Simulation summary

crystal & symmetry & case & measured & functional & remark & result \\
\hline
Hf$_{3}$Ir$_{12}$V & P4/mmm & - & - & r²SCAN & - & stiffness matrix element C$_{11}$ 477 GPa; stiffness matrix element C$_{12}$ 228 GPa; stiffness matrix element C$_{13}$ 228 GPa; stiffness matrix element C$_{33}$ 474 GPa; stiffness matrix element C$_{44}$ 229 GPa; stiffness matrix element C$_{66}$ 239 GPa \\
Al2TeO6 & P-31m & -1.5% biaxial strain in the (11-20) plane & - & HSE06 & - & mean atomic volume 9.0 Å^3/atom \\
V3Co2Rh3 & Immm & - & - & r²SCAN & - & stiffness matrix element C$_{11}$ 291 GPa; stiffness matrix element C$_{12}$ 183 GPa; stiffness matrix element C$_{13}$ 149 GPa; stiffness matrix element C$_{22}$ 264 GPa; stiffness matrix element C$_{23}$ 161 GPa; stiffness matrix element C$_{33}$ 246 GPa \\
Ir$_{3}$Sc$_{2}$Zr$_{2}$ & R-3m & - & - & r²SCAN & - & E$_{f}$ -0.97 eV atom⁻¹ \\
Pd$_{2}$Si$_{0.476}$As$_{0.524}$ & P-62m & randomly substituted solid solution & - & r²SCAN & - & mean atomic volume 14.9 Å^3/atom \\
Nd3NiGa10 & Pmmm & - & - & r²SCAN & - & bare Drude plasma energy 3.61 eV; minimum principal-axis bare plasma energy ħω_p,min 2.14 eV; first (lowest) plasmon energy 14.26 eV; opaque-surface solar absorptance α$_{sol}$ 43 %; T$_{vis}$ of a 10 nm film 18 %; spectral width of the hyperbolic regime 0.00 eV \\
Fe$_{2}$PbRh$_{4}$Sn & Cmmm & - & - & r²SCAN & - & magnetization M 1.03 μB/atom \\
CsRbAgSb & P21/m & - & - & PBEsol & - & hole eff. mass (directional harmonic avg.) 1.595 m_0 \\
Ni$_{2}$PSi & Pbca & - & - & r²SCAN & - & principal component of the electric field gradient at the silicon site 2.19 ×10²¹ V/m²; Si quadrupolar asymmetry parameter η$_{Q}$ 0.83; principal component of the electric field gradient at the phosphorus site 5.45 ×10²¹ V/m²; P quadrupolar asymmetry parameter η$_{Q}$ 0.78 \\
HgO$_{36}$Sr$_{11}$Zn$_{24}$ & P2/m & - & - & HSE06 & - & magnetization M 0.00 μB/atom \\
alpha-NaO$_{3}$V & C2/c & - & formation enthalpy = -1150 kJ/mol & r²SCAN+rVV10 & - & E$_{f}$ -2.52 eV atom⁻¹ \\
BaGaF6 & R-3m & - & - & r²SCAN & - & interband ε$_{2}$ at 0.5 eV 6.0; interband ε$_{2}$ at 0.75 eV 3.3; interband ε$_{2}$ at 1 eV 2.2; interband ε$_{2}$ at 1.25 eV 0.81; interband ε$_{2}$ at 1.5 eV 0.24; interband ε$_{2}$ at 2 eV 0.03 \\
AlCo$_{6}$ & R-3 & - & - & r²SCAN & - & E$_{f}$ -0.10 eV atom⁻¹ \\
Cu$_{3}$Ti$_{2}$ & P4/nmm & - & - & r²SCAN & - & magnetization M 0.00 μB/atom \\
CdCl$_{4}$Ga & P-1 & - & - & r²SCAN+rVV10 & - & density of states effective mass of holes 8.7 m_0; hole effective density of states (Nv) at room temperature 6.4e+20 cm^-3; energy separation ΔE to the next valence band 1.55 eV \\
CH$_{6}$N$_{6}$O & P2$_{1}$/c & - & - & r²SCAN+rVV10 & - & d$_{NN}$(H–N) 1.02 angstrom; d$_{NN}$(C–O) 1.26 angstrom; closest N–N contact distance 1.29 angstrom; d$_{NN}$(C–N) 1.35 angstrom \\
β-O$_{4}$SiSr$_{2}$ & - & Li on the Sr site, 4e site (0.31, 0.16, 0.08) & - & HSE06 & further charges may be stable & (+1/0) CTL above the VBM 0.78 eV; (+1/0) CTL below the CBM 5.56 eV; (0/-1) CTL above the VBM 0.81 eV; (0/-1) CTL below the CBM 5.53 eV \\
In$_{8}$PdSr$_{2}$ & P4/mmm & - & - & r²SCAN & - & compression modulus 46 GPa \\
Cs2NaLaF6 & I4/m & on the lattice of Rb2NaLaF6 & - & PBEsol & - & compression modulus 45 GPa \\
MoFeB & Pnma & - & - & r²SCAN & - & compression modulus 265 GPa \\
Hf2Zn2Al & P4/mbm & - & - & r²SCAN & - & principal component of the electric field gradient at the hafnium site -21.0 ×10²¹ V/m²; Hf quadrupolar asymmetry parameter η$_{Q}$ 0.47; magnitude of the Hf quadrupole coupling constant 1709 MHz; position of the highest-frequency peak in the hafnium NQR spectrum 358 MHz; principal component of the electric field gradient at the zinc site -5.10 ×10²¹ V/m²; Zn quadrupolar asymmetry parameter η$_{Q}$ 0.80 \\
MgPd(111)/InSe(0001) (P-6m2) junction & - & - & - & r²SCAN+rVV10 & this method failed a lab check: work of separation & interfacial work of separation 0.78 J m⁻² \\
CoS$_{6}$Zr$_{3}$ & R-3 & - & - & r²SCAN & - & plasma frequency 2.29 eV; root mean square (RMS) electron velocity on the Fermi surface 3.35 ×10⁵ m/s; ρλ 33.9 ×10⁻¹⁶ Ω m²; lowest plasma frequency ω$_{p}$ 1.18 eV; ω$_{p}$,max 2.68 eV; product of bulk resistivity and mean free path (ρ$_{0λ}$) along the optimal axis 25.3 ×10⁻¹⁶ Ω m² \\
F$_{5}$ThTl & P2$_{1}$/c & - & - & r²SCAN & - & compression modulus 44 GPa \\
KLiPaSe3 & Cmcm & - & - & HSE06 & - & calculated bandgap energy 2.37 eV \\
O$_{4}$Rh$_{2}$Zn & Fd-3m & positive charge carriers (holes) & - & r²SCAN + SOC & The undoped crystal's own electrons and holes change the coefficient by 10 μV/K or more up to 10¹⁸ per cm³ at 900 K, and the second set's often at heavier doping and lower temperature too. Those values hang on the gap, and on giving electrons and holes the same relaxation time. r2SCAN usually makes a gap too narrow. HSE06 gives these bands a gap of 2.92 eV & Seebeck coefficient (1e+18 cm⁻³ doping, 300 K) 780 uV/K; Seebeck coefficient (1e+19 cm⁻³ doping, 300 K) 582 uV/K; Seebeck coefficient (1e+20 cm⁻³ doping, 300 K) 385 uV/K; Seebeck coefficient (1e+21 cm⁻³ doping, 300 K) 199 uV/K \\
I$_{8}$In$_{2}$U & C2/m & - & - & r²SCAN+rVV10 & - & principal component of the electric field gradient at the indium site -16.9 ×10²¹ V/m²; In quadrupolar asymmetry parameter η$_{Q}$ 0.51; magnitude of the In quadrupole coupling constant 316 MHz; position of the highest-frequency peak in the indium NQR spectrum 51.6 MHz \\
D019 GaTi$_{3}$ & - & (10-11) facet, TiGa-terminated, with 2 Ti beneath & - & r²SCAN & - & work function 4.00 eV \\
Ga$_{2}$O$_{7}$Si$_{2}$ & P2$_{1}$/c & Si on the Ga site & - & r²SCAN with HSE06 band edges & further charges may be stable & (+1/0) CTL above the VBM 4.64 eV; (+1/0) CTL below the CBM 1.19 eV \\
La2Rh3Sb2 & I213 & - & - & r²SCAN & - & total DOS at the Fermi energy calculated with SOC 0.43 per eV per atom \\
Rb5AgO2S & P4/mmm & - & - & r²SCAN+rVV10 & - & convex hull distance ΔE$_{hull}$ 25 meV atom⁻¹; cohesive energy per atom 2.89 eV atom⁻¹; mass density 3.57 g cm⁻³ \\
GaO$_{4}$Ru & P2$_{1}$/c & T = 300 K & - & r²SCAN & - & lattice thermal conductivity κ$_{L}$ 17 W/(m K); isotopically pure lattice thermal conductivity 17 W/(m K); phonon thermal conductivity for a grain size of 100 nm 10 W/(m K); phonon thermal diffusivity 5.8 mm²/s; C$_{V}$ per unit volume 2.95 MJ/(m³ K); heat-capacity-weighted anharmonic linewidth (% of frequency) 1.6 \\